Simulation summary

At the r2SCAN level, Li3Ti4O8 (space group No. 25) shows a bulk modulus B of 169 GPa.

According to PBEsol, Ca3Cu2Cd2P4 (space group No. 164) has a bulk modulus B of 72 GPa.

At the SCAN level, TmZn (space group No. 221) shows a bulk modulus B of 73 GPa. When it is measured, the bulk modulus is 70.7 GPa (300 K).

According to r2SCAN+rVV10, Cs2CuNbSe4 (space group No. 70) has a bulk modulus B of 20 GPa.

At the r2SCAN level, TiRhCu2 (space group No. 139) shows a bulk modulus B of 188 GPa.

According to PET-OMat-S (machine-learned potential), Ca4SnP (space group P4/mmm) has a bulk modulus B of 36 GPa.

At the PBEsol level, Mg3LaSc2 (space group No. 123) shows a bulk modulus B of 45 GPa.

At the MACE-MPA-0 (machine-learned potential) level, Mg2HfTiP3N (space group No. 12) shows a bulk modulus B of 95 GPa.

According to r2SCAN, ordered MgZr0.5Ti0.5N2 (space group No. 10) has a bulk modulus B of 202 GPa.

At the r2SCAN level, Y2Pt9Zn (space group P4/mmm) shows a bulk modulus B of 199 GPa.

According to r2SCAN, Mg2Co5B4 (space group No. 69) has a bulk modulus B of 182 GPa.

At the r2SCAN+U level, MnPdRuO6 (space group No. 15) shows a bulk modulus B of 162 GPa.